Lu/BeTe(110) was studied in r2SCAN meta-GGA, where its interfacial energy equals -0.918 J m-2.

trigonal InAu2ZnAl in P3m1, no. 156 was studied in r2SCAN meta-GGA, where its electronic density of states near the Fermi level (within about 0.2 eV) equals 0.258 states/eV per atom, its Drude ħω_p (rms average over x, y and z) equals 7.419 eV, its ωp (basal plane) equals 7.802 eV, its Drude ħω_p (c-axis component) equals 6.586 eV, its direction-averaged ρλ equals 11.48 10⁻¹⁶ Ω m² and its in-plane ρ0 × λ (⊥ c) equals 10.48 10⁻¹⁶ Ω m².

monoclinic Y3ZnAl3 in C2/m, no. 12 was studied in r2SCAN meta-GGA, where its electronic DOS at the Fermi energy equals 0.48 per eV per atom.

Within TM, beta-TeO3 ((0001) biaxial strain, ε∥ = -3%, ε⊥ = 0) is found to have a calculated band gap Eg of 1.8 eV. When unstrained TeO3 (VF3-type rhombohedral (phase I, beta-TeO3), R-3c) is measured, the band gap is 3.25 eV (powder).

Within r2SCAN meta-GGA, hexagonal Zr3Ti3NiSb2 in P-62m, no. 189 is found to have a n(Zr 4d) per atom summed over filled states of 3.3, a band center ε_4d − EF of occupied Zr states of -1.89 eV, a n(Ti 3d) per atom summed over filled states of 2.9, a band center ε_3d − EF of occupied Ti states of -1.38 eV, a n(Ni 3d) per atom summed over filled states of 8.7 and a band center ε_3d − EF of occupied Ni states of -2.56 eV.

monoclinic Au2HfTe3 in C2/m, no. 12 was studied in r2SCAN+rVV10, where its heat of formation equals -0.5 eV atom⁻¹.

Within r2SCAN meta-GGA, tetragonal PrIr2Ge2 in P4/nmm, no. 129 is found to have a heat of formation of -0.8 eV atom⁻¹.

Within r2SCAN + spin-orbit coupling, p-type transport in monoclinic Cu2Ga2SeS3 in C2, no. 5 (remark: The undoped crystal's own electrons and holes change the coefficient by 10 μV/K or more up to 10¹⁸ per cm³ at 900 K, and the second set's often at heavier doping and lower temperature too. Those values hang on the gap, and on giving electrons and holes the same relaxation time. r2SCAN usually makes a gap too narrow. HSE06 gives these bands a gap of 1.93 eV) is found to have a highest power factor normalised by the relaxation time at 300 K with a Seebeck coefficient of magnitude no less than 100 microvolts per K of 11 ×10¹⁰ W/(m K² s).

Mg vacancy in Mg3HgSe4 in P-43m was studied in HSE06 hybrid DFT, where its (0/-2) CTL above the VBM equals 1.30 eV and its (0/-2) CTL below the CBM equals 1.03 eV.

BaPt2InSn in P4/nmm was studied in r2SCAN meta-GGA, where its minimum Pt–In interatomic distance equals 2.72 Å, its minimum Pt–Sn interatomic distance equals 2.72 Å and its minimum Ba–Pt interatomic distance equals 3.48 Å.

Within r2SCAN meta-GGA, L21 TmPd2In is found to have a λe-ph of 0.51, a Σλ_ν/λ for the three lowest phonon branches (ν = 1–3) of 57 %, a superconducting transition temperature neglecting 4f magnetic moments of 0.66 K, an anisotropic-gap critical temperature with the 4f electrons treated as non-magnetic of 0.73 K, a McMillan Tc neglecting 4f magnetic moments of 0.76 K and an Allen–Dynes Tc neglecting 4f magnetic moments of 0.78 K.

Ni13Al4Sb2Si2O28 in C2/m was studied in HSE06 hybrid DFT, where its largest magnitude of the magnetisation integrated over one Ni-centred atomic sphere equals 1.74 μB and its largest magnitude of the magnetisation integrated over one O-centred atomic sphere equals 0.13 μB.

K3Mg2US6 in C2/m was studied in r2SCAN meta-GGA, where its onset of opposite-spin states below the top of the valence band equals 0.58 eV and its width of the fully spin-polarized energy window above the CBM equals 0.35 eV.

Within r2SCAN meta-GGA, Hf2Zr6Pd3Ag in P4/mmm is found to have an electronic DOS at the Fermi energy of 0.58 per eV per atom.

Within r2SCAN meta-GGA, hexagonal K2GeSi3O9 in P63/m, no. 176 is found to have a splitting of the top two valence bands of 0.00 eV.

Nb on Mo's site next to P on S's site in 2H-MoS2 in P63/mmc was studied in HSE06 hybrid DFT, where its (0/-1) CTL below the CBM equals 1.29 eV, its (-1/-2) CTL above the VBM equals 0.58 eV and its (-1/-2) CTL below the CBM equals 0.86 eV.